First-principles data

r2SCAN meta-GGA predicts that scandium indium phosphide (Sc₃InP) [Pm3̄m] has a mean net atomic charge of Sc from Bader analysis of 1.46 e, a mean net atomic charge of In from Bader analysis of -1.89 e and a mean net atomic charge of P from Bader analysis of -2.49 e.

r2SCAN+D3(BJ) gives bismuth scandium selenide (BiSc₃Se₆) [Pm] an electron effective mass of 0.96 m_0.

In the lab, BaTa2O6 (hexagonal, P6/mmm) shows a density of 7.65 g/cm³ (experimental density). r2SCAN meta-GGA predicts that BaTa2O6 [P63/mcm] has a mass per unit volume of 7.02 g/cc and an E_coh of 7.16 eV/atom.

r2SCAN+U predicts that a random solid solution of V₀.₅Mn₀.₅O₂ [P4₂/mnm] has an E_form of -2.16 eV/atom.

HSE06 hybrid DFT gives a Ta-on-Ti substitution in barium titanium oxide (Ba₃Ti₂O₇) [Fmm2] (remark: further charges may be stable) a charge-state transition level (0/+1) referenced to the VBM of 3.52 eV and a donor ionization energy (0/+1) of 0.35 eV.

HSE06, with r2SCAN's spin-orbit correction predicts that MgGa₂SiAs₄ [I4̄2m] (light: sun, lifetime: 1, gap: HSE06, bands: semilocal) has a calculated bandgap of the PV cell absorber of 1.54 eV.

r2SCAN meta-GGA predicts that YTaCo intermetallic [P4/nmm] has an interband part of Im ε(ω) at a photon energy of 3 eV of 18 and an interband part of Im ε(ω) at a photon energy of 5 eV of 9.7.

r2SCAN+rVV10 predicts that Nb₄N₅(001)/cubic GeTe(100) (remark: this method failed a lab check: work of separation) has an interface separation energy of 1.01 J m⁻².

r2SCAN+rVV10 gives the Pt(001)–brookite-structured TiO₂(110) interface (remark: this method failed a lab check: a work of adhesion's change between two substrates) a work of interfacial separation per unit area of 1.07 J m⁻², a W_adh (upper limit 2 × metal surface energy) of 1.07 J m⁻² and a wetting angle θ of 125 deg.

r2SCAN+rVV10 with HSE06 band edges predicts that monolayer ZrNCl stacked on monolayer Mo₀.₂₅W₀.₇₅Te₂ (remark: unreliable, as it has next to no gap) has a CBO (ZrNCl − Mo₀.₂₅W₀.₇₅Te₂) of -0.984 eV.

r2SCAN meta-GGA gives Mo5Si3 on Si(111), with segregated Ca a specific interface energy γi of 0.85 J m⁻².

r2SCAN+rVV10 gives C₁₀H₂₁ClN₂O [P2₁] a hole effective mass along [100] of 1.6 m_0 and a b-axis hole effective mass of 6.9 m_0.

r2SCAN+rVV10 predicts that vanadium sulfide (VS₃) [P2₁/m] has an energy above the ground-state hull of 23 meV atom⁻¹, an E_coh of 4.33 eV/atom and a mass per unit volume of 3.43 g/cc.

r2SCAN+rVV10 predicts that Ta₀.₇₄Zr₀.₂₁Si₀.₀₅O₂.₃₇ glass (remark: a learned potential made the glass; this method failed its lab check; its conductivities tend to be low) has an Allen-Feldman thermal conductivity at 600 K of 0.806 W m⁻¹ K⁻¹.

As measured, PbI2 (P-3m1) has a volume of 41.79 Å³/atom (diffraction). r2SCAN+rVV10 predicts that 2H-PbI₂ has an average volume per atom of 42.6 Å³/atom.

r2SCAN+rVV10 predicts that CsMo3Te3 [P63/m] has an interband part of Im ε(ω) at a photon energy of 0.5 eV of 0.00, an interband part of Im ε(ω) at a photon energy of 0.75 eV of 0.18, an interband part of Im ε(ω) at a photon energy of 1 eV of 0.12, an interband part of Im ε(ω) at a photon energy of 1.25 eV of 1.9, an interband part of Im ε(ω) at a photon energy of 1.5 eV of 4.9 and an interband part of Im ε(ω) at a photon energy of 2 eV of 6.5.

r2SCAN+rVV10 with HSE06 band edges gives Ca₃Ti₂O₇(100) covered by PrCd(100) (remark: this method failed a lab check: a barrier's change between two metals on one substrate; 4f levels left out) an electron injection barrier of 0.18 eV and a hole injection barrier of 3.85 eV.

r2SCAN meta-GGA predicts that Ca2Ag3Al5 [Ibam] has a calcium 3d density of states at the Fermi energy per eV per calcium atom of 0.40, a silver 4d density of states at the Fermi energy per eV per silver atom of 0.066 and an aluminum 3p density of states at the Fermi energy per eV per aluminum atom of 0.48.

r2SCAN meta-GGA gives Ca4PdAg3 [P4/mmm] an interband part of Im ε(ω) at a photon energy of 3 eV of 3.9 and an interband part of Im ε(ω) at a photon energy of 5 eV of 3.3.

r2SCAN+U gives BiFe(AsO₄)₂ [I4̄m2] a basal-plane hole effective mass of 0.47 m_0 and a hole effective mass along c of 7.8 m_0.

r2SCAN meta-GGA gives TaV2Al [P4/mmm] a V-projected spin moment magnitude from a calculation with spin-orbit coupling of 1.93 Bohr magnetons.

r2SCAN+rVV10 gives ordered InSe₀.₇₅S₀.₂₅ [R3m] a mass per unit volume of 5.27 g/cc, a formation energy with respect to competing phases of 5 meV atom⁻¹ and an E_coh of 3.38 eV/atom.

r2SCAN meta-GGA gives CsCuC2 [P42/mmc] a calculated smallest direct band-gap energy Eg,dir of 1.81 eV.

r2SCAN with HSE06 band edges gives a Nb-on-Hf substitution in hafnium sulfide (HfS₂) [Fd3̄m] a charge-state transition level (0/+1) referenced to the VBM of 1.08 eV and a donor ionization energy (0/+1) of 0.35 eV.

Experimentally, BaMoO4 (I41/a) has a volume of 16.67 Å³/atom (298 K, diffraction). the RPA on the volume (on r2SCAN's orbitals) gives scheelite-type BaMoO₄ [I4₁/a] a V_RPA of 16.70 Å³/atom.

r2SCAN+U+rVV10 predicts that V3TeI4Cl3 [Cm] has a magnetic moment on the tellurium atom of -0.27 Bohr magnetons.

r2SCAN meta-GGA predicts that titanium palladium germanide (TiPdGe) [P6̄2m] has a product of resistivity and electron mean free path along the least favourable axis of 67.2 ×10⁻¹⁶ Ω m².

r2SCAN meta-GGA gives CaNi2Al9 [I41/amd] a calcium 3d density of states at the Fermi energy per eV per calcium atom of 0.27, a nickel 3d density of states at the Fermi energy per eV per nickel atom of 0.30 and an aluminum 3p density of states at the Fermi energy per eV per aluminum atom of 0.19.

GW (G0W0 from r2SCAN) predicts that HgZn3S4 [P3m1] (+2% biaxial strain in the (0001) plane, other dimensions held) has a calculated VBM–CBM gap of 1.86 eV.

r2SCAN+rVV10 gives Ga₂SnBi₂ intermetallic [P4/mbm] a Fermi-level density of states of 0.48 per eV per atom.

r2SCAN meta-GGA predicts that Nb₃Ir intermetallic [Pm3̄n] has a ΔSC of 0.18 meV, a relative variation of the superconducting energy gap Δ of 48 %, a London penetration depth λL of 58 nm, a SC coherence length (ξ) of 350 nm, a γ (with electron-phonon mass enhancement) of 7.5 mJ/(K² mol of formula units) and a N(EF) for both spins of 0.54 per eV per atom.

r2SCAN meta-GGA gives V₆MoCr intermetallic [Cmmm] a magnetization M of 0.00 μB per atom.